Reported measurements

- C5H5O (P-1, Z = 4, 293 K, diffraction): unit cell volume (experimental) 428.5 Å³
- FeO (wüstite, Fm-3m, 8 atoms per cell, stoichiometric, made at high pressure): unit cell volume (experimental) 80.79 Å³
- ZrCd3 (P4/mmm, 4 atoms per cell, diffraction): unit cell volume (experimental) 83.96 Å³
- C14H14B2N2O12Pt (P-1, Z = 1, 173 K, diffraction): unit cell volume (experimental) 445.4 Å³
- KC3O5N4H (P-1, Z = 2, 173 K, diffraction): unit cell volume (experimental) 341 Å³
- SiO2 (α-cristobalite, P41212, 12 atoms per cell): unit cell volume (experimental) 172.2 Å³
- Rb3GePSe7 (P-1, Z = 2, 293 K, diffraction): unit cell volume (experimental) 768.6 Å³
- C18H14CuN8 (P-1, 41 atoms per cell, 293 K, diffraction): unit cell volume (experimental) 473.5 Å³
- TaP (I41md, Z = 4, 295 K, powder X-ray diffraction): unit cell volume (experimental) 124.9 Å³
- RbHgF3 (cubic perovskite, Pm-3m, Z = 1): unit cell volume (experimental) 89.31 Å³
- TlV3O8 (P21/m, Z = 2, diffraction): unit cell volume (experimental) 325.1 Å³
- Tl2Ba2Ca2Cu3O10 (I4/mmm, Z = 2): unit cell volume (experimental) 531.9 Å³
- C14H16N2O6Zn (P-1, Z = 1, 298 K, diffraction): unit cell volume (experimental) 372 Å³
- Ca3SiCl2O4 (P21/c, 40 atoms per cell, diffraction): unit cell volume (experimental) 684.2 Å³
- C7H5NO (P-1, Z = 2, 174 K, diffraction): unit cell volume (experimental) 307.5 Å³
- LiAg (I41/amd, Z = 4, powder diffraction): unit cell volume (experimental) 129.9 Å³